DFT results

[r2SCAN] Y2Cu(SO4)2(TeO3)2 (space group P-1): shear modulus μ = 35.6 GPa, Young's modulus = 88.9 GPa, Poisson's ratio ν = 0.25, volumetric mass density = 4.65 g/cm^3, K = 57.3 GPa, universal anisotropy index (5G_V/GR + KV/KR − 6) = 0.69
[r2SCAN] Pd5Zn2In (space group I4/mmm): shear modulus μ = 55.8 GPa, Young's modulus = 150 GPa, Poisson's ratio ν = 0.34, volumetric mass density = 10.8 g/cm^3, K = 160 GPa, universal anisotropy index (5G_V/GR + KV/KR − 6) = 0.76
[r2SCAN+U] BaLaMn2O6 (space group P4/mmm): shear modulus μ = 104 GPa, Young's modulus = 260 GPa, Poisson's ratio ν = 0.25, volumetric mass density = 6.69 g/cm^3, K = 174 GPa, universal anisotropy index (5G_V/GR + KV/KR − 6) = 0.11
[r2SCAN] ZrRhP (space group Pnma): shear modulus μ = 109 GPa, Young's modulus = 278 GPa, Poisson's ratio ν = 0.28, volumetric mass density = 8.15 g/cm^3, K = 210 GPa, universal anisotropy index (5G_V/GR + KV/KR − 6) = 0.16
[r2SCAN] B2 TiCo: shear modulus μ = 89.8 GPa, Young's modulus = 227 GPa, Poisson's ratio ν = 0.26, volumetric mass density = 6.65 g/cm^3, K = 161 GPa, universal anisotropy index (5G_V/GR + KV/KR − 6) = 0.00 [experiment: shear modulus 54 GPa, Young's modulus 143 GPa, bulk modulus 154 GPa]
[r2SCAN] Y4ScRu5 (space group P4/mmm): shear modulus μ = 49.5 GPa, Young's modulus = 131 GPa, Poisson's ratio ν = 0.32, volumetric mass density = 7.98 g/cm^3, K = 123 GPa, universal anisotropy index (5G_V/GR + KV/KR − 6) = 0.60
[r2SCAN] Co5Rh (space group C2/m): shear modulus μ = 91.0 GPa, Young's modulus = 239 GPa, Poisson's ratio ν = 0.31, volumetric mass density = 9.47 g/cm^3, K = 210 GPa, universal anisotropy index (5G_V/GR + KV/KR − 6) = 2.4
[r2SCAN+U] K2Sr6CrTi4Os3O24 (space group R-3m): shear modulus μ = 113 GPa, Young's modulus = 283 GPa
[r2SCAN] CaHf4N5 (space group R-3m): shear modulus μ = 158 GPa, Young's modulus = 387 GPa, Poisson's ratio ν = 0.23, volumetric mass density = 11.3 g/cm^3, K = 235 GPa, universal anisotropy index (5G_V/GR + KV/KR − 6) = 0.13
[r2SCAN] cubic SrNbO3: shear modulus μ = 90.0 GPa, Young's modulus = 233 GPa, Poisson's ratio ν = 0.30, volumetric mass density = 5.76 g/cm^3, K = 190 GPa, universal anisotropy index (5G_V/GR + KV/KR − 6) = 0.67
[r2SCAN] ZrTi3As4 (space group P3m1): shear modulus μ = 77 GPa, Young's modulus = 191 GPa
[r2SCAN] MgZr6Zn (space group P4/mmm): shear modulus μ = 44.6 GPa, Young's modulus = 114 GPa, Poisson's ratio ν = 0.28, volumetric mass density = 6.16 g/cm^3, K = 87.4 GPa, universal anisotropy index (5G_V/GR + KV/KR − 6) = 0.33
[r2SCAN] Ca2AgRuO6 (space group R3): shear modulus μ = 40.1 GPa, Young's modulus = 107 GPa, Poisson's ratio ν = 0.33, volumetric mass density = 5.10 g/cm^3, K = 93.6 GPa, universal anisotropy index (5G_V/GR + KV/KR − 6) = 0.43
[r2SCAN+rVV10] AuAsS (space group P21): shear modulus μ = 12 GPa, Young's modulus = 32 GPa
[r2SCAN] ScFe3Ge2 (space group P63/mmc): shear modulus μ = 56.2 GPa, Young's modulus = 144 GPa, Poisson's ratio ν = 0.28, volumetric mass density = 6.71 g/cm^3, K = 105 GPa, universal anisotropy index (5G_V/GR + KV/KR − 6) = 0.46
[r2SCAN] Li2PdAl (space group P42/mmc): shear modulus μ = 33 GPa, Young's modulus = 86 GPa
[r2SCAN+rVV10] In2SiTe (space group I-42d): shear modulus μ = 22 GPa, Young's modulus = 58 GPa
[r2SCAN] SrIrSn2 (space group Cmcm): shear modulus μ = 37.1 GPa, Young's modulus = 93.8 GPa, Poisson's ratio ν = 0.26, volumetric mass density = 8.82 g/cm^3, K = 60.7 GPa, universal anisotropy index (5G_V/GR + KV/KR − 6) = 0.93
[r2SCAN] Sc4Sb2AsP (space group P2/m): shear modulus μ = 49.5 GPa, Young's modulus = 124 GPa, Poisson's ratio ν = 0.25, volumetric mass density = 4.91 g/cm^3, K = 82.6 GPa, universal anisotropy index (5G_V/GR + KV/KR − 6) = 0.61
[r2SCAN] Ca6Zn2Al (space group Immm): shear modulus μ = 15.4 GPa, Young's modulus = 38.9 GPa, Poisson's ratio ν = 0.27, volumetric mass density = 2.38 g/cm^3, K = 28.0 GPa, universal anisotropy index (5G_V/GR + KV/KR − 6) = 0.17
[r2SCAN+rVV10] Cs2Pd3Se4 (space group Fmmm): shear modulus μ = 11.3 GPa, Young's modulus = 29.5 GPa, Poisson's ratio ν = 0.31, volumetric mass density = 5.89 g/cm^3, K = 22.9 GPa, universal anisotropy index (5G_V/GR + KV/KR − 6) = 1.2
[r2SCAN] Y2PdPtIn4 (space group Amm2): shear modulus μ = 42.3 GPa, Young's modulus = 111 GPa, Poisson's ratio ν = 0.31, volumetric mass density = 8.86 g/cm^3, K = 94.9 GPa, universal anisotropy index (5G_V/GR + KV/KR − 6) = 1.2
[r2SCAN] Fe2Co2Al7 (space group I4/mmm): shear modulus μ = 115 GPa, Young's modulus = 278 GPa
[r2SCAN] Fe3Ag3Au2 (space group P4/mmm): shear modulus μ = 33 GPa, Young's modulus = 91 GPa